DFT results

When LiCaCu2Sb2 (lithium calcium copper antimonide) (P-3m1, No. 164) is calculated with r²SCAN, the minimum over directions of the r2SCAN phonon-limited resistivity ρ at 300 K is 23.81 μΩ·cm.

We ran r²SCAN on Pt4CdInSi (platinum cadmium indium silicide) (P4/mmm, No. 123) and found that its minimum over directions of the r2SCAN phonon-limited resistivity ρ at 300 K is 4.02 μΩ·cm, its resistivity ratio of the least conductive to the most conductive direction at the r2SCAN level is 1.83, its ρph(77 K) from Ziman's formula with r2SCAN is 1.07 μΩ·cm, its r2SCAN relative temperature coefficient of the electron-phonon resistivity, d(ln ρ)/dT, at 300 K is 0.355 % per K, its electron transport lifetime τtr at 300 K (Drude model, r2SCAN) is 20.6 fs and its ħω_p (r²SCAN) is 6.42 eV.

When Ca2RhH4 (calcium rhodium hydride) (I4/mmm, No. 139) is calculated with r²SCAN, the minimum over directions of the r2SCAN phonon-limited resistivity ρ at 300 K is 23.27 μΩ·cm.

When NaCl-type scandium arsenide is calculated with r²SCAN, the minimum over directions of the r2SCAN phonon-limited resistivity ρ at 300 K is 18.04 μΩ·cm.

We ran r²SCAN on Pt4Be3 intermetallic (P4/mmm, No. 123) and found that its minimum over directions of the r2SCAN phonon-limited resistivity ρ at 300 K is 3.39 μΩ·cm, its resistivity ratio of the least conductive to the most conductive direction at the r2SCAN level is 1, its ρph(77 K) from Ziman's formula with r2SCAN is 0.51 μΩ·cm, its r2SCAN relative temperature coefficient of the electron-phonon resistivity, d(ln ρ)/dT, at 300 K is 0.39 % per K, its electron transport lifetime τtr at 300 K (Drude model, r2SCAN) is 24.4 fs and its ħω_p (r²SCAN) is 7.69 eV.

We ran r²SCAN on half-Heusler MgNiSb (F-43m) and found that its minimum over directions of the r2SCAN phonon-limited resistivity ρ at 300 K is 8.63 μΩ·cm, its resistivity ratio of the least conductive to the most conductive direction at the r2SCAN level is 1, its electron-phonon resistivity at 77 K in the Ziman approximation is 1.24 μΩ·cm, its r2SCAN relative temperature coefficient of the electron-phonon resistivity, d(ln ρ)/dT, at 300 K is 0.37 % per K, its electron transport lifetime τtr at 300 K (Drude model, r2SCAN) is 16.3 fs and its ħω_p (r²SCAN) is 5.89 eV.

When BaZn5 intermetallic (Cmcm, No. 63) is calculated with r²SCAN, the minimum over directions of the r2SCAN phonon-limited resistivity ρ at 300 K is 25.02 μΩ·cm, the resistivity ratio of the least conductive to the most conductive direction at the r2SCAN level is 1.87, the ρph(77 K) from Ziman's formula with r2SCAN is 6.36 μΩ·cm, the r2SCAN relative temperature coefficient of the electron-phonon resistivity, d(ln ρ)/dT, at 300 K is 0.349 % per K, the electron transport lifetime τtr at 300 K (Drude model, r2SCAN) is 9.6 fs and the ħω_p (r²SCAN) is 3.92 eV.

When ScBeC (scandium beryllium carbide) (P-6m2, No. 187) is calculated with r²SCAN, the minimum over directions of the r2SCAN phonon-limited resistivity ρ at 300 K is 13.28 μΩ·cm.

When YbGa intermetallic (Pm-3m, No. 221) is calculated with r²SCAN, the minimum over directions of the r2SCAN phonon-limited resistivity ρ at 300 K is 15.27 μΩ·cm.

When TiBeSi (titanium beryllium silicide) (P63/mmc, No. 194) is calculated with r²SCAN, the minimum over directions of the r2SCAN phonon-limited resistivity ρ at 300 K is 10.58 μΩ·cm, the resistivity ratio of the least conductive to the most conductive direction at the r2SCAN level is 1.42, the ρph(77 K) from Ziman's formula with r2SCAN is 0.97 μΩ·cm, the r2SCAN relative temperature coefficient of the electron-phonon resistivity, d(ln ρ)/dT, at 300 K is 0.44 % per K, the Drude transport lifetime τtr at T = 300 K is 32.7 fs and the ħω_p (r²SCAN) is 3.37 eV.

We ran r²SCAN on NbN (niobium mononitride) (P-62m, No. 189) and found that its minimum over directions of the r2SCAN phonon-limited resistivity ρ at 300 K is 13.70 μΩ·cm, its resistivity ratio of the least conductive to the most conductive direction at the r2SCAN level is 1.12, its ρph(77 K) from Ziman's formula with r2SCAN is 0.94 μΩ·cm, its r2SCAN relative temperature coefficient of the electron-phonon resistivity, d(ln ρ)/dT, at 300 K is 0.46 % per K, its electron transport lifetime τtr at 300 K (Drude model, r2SCAN) is 37.0 fs and its ħω_p (r²SCAN) is 3.05 eV. In the lab, NbN (Fm-3m) shows a plasma energy of 7.17 eV (film, 295 K, Drude-Lorentz fit to published optical spectra).

We ran r²SCAN on perovskite CaPdH3 and found that its minimum over directions of the r2SCAN phonon-limited resistivity ρ at 300 K is 4.28 μΩ·cm.